First-principles data

We ran r2SCAN meta-GGA on In2GaP2As [C2, no. 5] and found that its average volume per atom is 24.6 Å³ per atom.
When C2N2Te3 [Pnma, no. 62] (at 2 GPa) is calculated with rVV10, the average volume per atom is 23.1 Å³ per atom.
We ran DFT (PBEsol) on Pt5Sn2 [P4/mmm, no. 123] (+1% uniaxial strain along [110]) and found that its average volume per atom is 17.4 Å³ per atom.
When K6MnF8 [Fm-3m] is calculated with r2SCAN+U, the average volume per atom is 19.2 Å³ per atom.
When ordered GaSb0.2As0.8 [I-4, no. 82] is calculated with r2SCAN meta-GGA, the average volume per atom is 23.9 Å³ per atom.
We ran HSEsol on ordered In0.75Ga0.25Sb [P-4m2, no. 115] and found that its average volume per atom is 32.4 Å³ per atom.
We ran rVV10 on C34H44 [P-1, no. 2] (at 4.5 GPa) and found that its average volume per atom is 6.8 Å³ per atom. Experimentally, C34H44 (P-1) at ambient pressure has a volume of 8.63 Å³/atom (223 K, diffraction).
When LaPd4Al3 [C2/m, no. 12] (-2% biaxial strain in the (0001) plane) is calculated with r2SCAN meta-GGA, the average volume per atom is 17.4 Å³ per atom.
We ran vdW-DF-cx on hexagonal CrH [P63/mmc] and found that its average volume per atom is 6.5 Å³ per atom.
We ran HSE06 hybrid DFT on ordered Na1.5Li0.5HfS3 [C2/m, no. 12] and found that its average volume per atom is 20.2 Å³ per atom.
When YbZr(PO4)2 [C2, no. 5] is calculated with r2SCAN meta-GGA, the average volume per atom is 11.6 Å³ per atom.
We ran DFT-LDA on YScZn6 [P4/mmm, no. 123] and found that its average volume per atom is 15.0 Å³ per atom.
We ran r2SCAN meta-GGA on V3MoAl [P-1] and found that its average volume per atom is 14.1 Å³ per atom.
When In7GaO12 [C2/c] is calculated with HSE06 hybrid DFT, the average volume per atom is 12.6 Å³ per atom.
When SrAgAl [Pnma] is calculated with r2SCAN meta-GGA, the average volume per atom is 24.7 Å³ per atom.
We ran r2SCAN meta-GGA on La3Ru3Al [Cmcm] and found that its average volume per atom is 22.5 Å³ per atom.
When ordered In0.4Al0.6N [C2/m, no. 12] (+2% biaxial strain in the (001) plane) is calculated with PET-MAD-S 1.6+D3(BJ) (machine-learned potential), the average volume per atom is 10.2 Å³ per atom.
When Au2Ge2BiSb [Pm] is calculated with DFT (PBEsol), the average volume per atom is 22.3 Å³ per atom.
When HgBiAs [P3m1, no. 156] is calculated with DFT (PBEsol), the average volume per atom is 26.4 Å³ per atom.
When YIr4Si2 [P4_2/mnm, no. 136] is calculated with r2SCAN meta-GGA, the average volume per atom is 15.6 Å³ per atom.
When ZrWV2C4 [C2/m, no. 12] is calculated with PET-OMat-S (machine-learned potential), the average volume per atom is 10.4 Å³ per atom.
We ran BEEF-vdW on Ta2AsP [Imm2] and found that its average volume per atom is 16.8 Å³ per atom.
We ran CHGNet 0.3.0 (machine-learned potential) on Cr2Mn [Cmcm, no. 63] (-0.8% biaxial strain in the (010) plane) and found that its average volume per atom is 11.4 Å³ per atom.
We ran DFT-LDA on ZnSe [P6_3/mmc, no. 194] and found that its average volume per atom is 18.0 Å³ per atom. Measurements on ZnSe (F-43m) find a volume of 22.76 Å³/atom (diffraction).
We ran r2SCAN meta-GGA on Al3InNPAs2 [Amm2, no. 38] and found that its average volume per atom is 19.7 Å³ per atom.
When AgRh(SO4)2 [C2/m, no. 12] is calculated with r2SCAN meta-GGA, the average volume per atom is 12.4 Å³ per atom.
We ran r2SCAN meta-GGA on BaSnS2 [P2_1/c, no. 14] and found that its average volume per atom is 29.7 Å³ per atom. Experimentally, it has a volume of 28.57 Å³/atom (diffraction).
We ran r2SCAN meta-GGA on La3OsO8 [P-1, no. 2] and found that its average volume per atom is 14.0 Å³ per atom.
We ran r2SCAN meta-GGA on DyZnGa [P6_3/mmc, no. 194] and found that its average volume per atom is 19.9 Å³ per atom.
When GeWO5 [P-1, no. 2] is calculated with r2SCAN+rVV10, the average volume per atom is 10.3 Å³ per atom.
We ran HISS on Mg2YBiO6 [R3, no. 146] and found that its average volume per atom is 12.0 Å³ per atom.
We ran PET-OMat-S (machine-learned potential) on Pt2Sn [P6_3/mmc, no. 194] and found that its average volume per atom is 17.5 Å³ per atom.